DFT results

At the DFT-r2SCAN level, Ca₃NiSi₃ (C2/m, no. 12) shows a permittivity at 633 nm (ε1) of 6.6 and a permittivity at 633 nm (ε2) of 14. At the r2SCAN+D3(BJ)-ATM level, BaO (P63/mmc) shows an energy of formation of -2.8 eV/atom. As measured, BaO (Fm-3m) has a formation enthalpy of -553.5 kJ/mol, or -2.868 eV/atom. At the r2SCAN with HSE06 band edges level, Fe_Mg in MgZn₂S₃ (Imm2, no. 44) shows a zero phonon line (electron capture at charge +1) of 2.40 eV, a relaxation energy (electron capture at charge +1) of 0.31 eV, a mean phonon energy (electron capture at charge +1) of 33 meV, a lower bound on the Huang Rhys factor (electron capture at charge +1) of 9.5, a classical barrier to nonradiative capture (electron capture at charge +1) of 3.47 eV and an emission peak if radiative (electron capture at charge +1) of 2.09 eV. At the r2SCAN+rVV10 level, Cs₃Ca₂NpS₆ (C2/m, no. 12) shows an electron mass (at 19° from [10−1]) of 2.4 m_e, an electron mass (along b) of 3.9 m_e and an electron mass (at 10° from [101]) of 12 m_e. At the DFT-r2SCAN level, LaAg₅F₈ (I-4m2, no. 119) shows an electrons per atom (filled shells, F 2p) of 5.6 and a band centre from the valence band top (filled shells, F 2p) of -3.68 eV. According to DFT-r2SCAN, rock salt YN (Fm-3m, no. 225) (+2% uniaxial strain along [001]) has a calculated smallest direct gap of 0.964 eV. Experimentally, unstrained YN (Fm-3m) has a smallest direct gap of 1.45 eV (powder, optical absorption edge). According to SG4, SrPtGa₃ (C2/c, no. 15) has a density of states within about 0.4 eV of the Fermi level of 0.351 states/eV per atom. According to DFT-r2SCAN, SD-Li₂PO₂N (remark: signs depend on the cell's orientation) has a piezoelectric stress coefficient (e15) of -0.19 C/m², a piezoelectric stress coefficient (e24) of -0.13 C/m², a piezoelectric stress coefficient (e31) of -0.33 C/m², a piezoelectric stress coefficient (e32) of -0.41 C/m² and a piezoelectric stress coefficient (e33) of 0.90 C/m². At the DFT-r2SCAN level, SrPd₂Al (R-3m, no. 166) shows a permittivity at 633 nm (ε1) of -5.1 and a permittivity at 633 nm (ε2) of 4.8. At the DFT-r2SCAN level, Rh₅Zn (Cmmm, no. 65) shows a permittivity at 633 nm (ε1) of -25 and a permittivity at 633 nm (ε2) of 31. According to DFT-HSE06, Ag₂TaSbO₆ (R-3, no. 148) has a calculated least direct gap of 3.75 eV. According to a model fitted to full electron-phonon transport (PBEsol, on bands fitted to HSE06's, with spin-orbit coupling), GeSi₄S₆ (F-43m, no. 216) (carriers: both) has a best power factor with holes, as a mean over directions, by a model fitted to full matrix elements of 5.4 μW/(cm K²).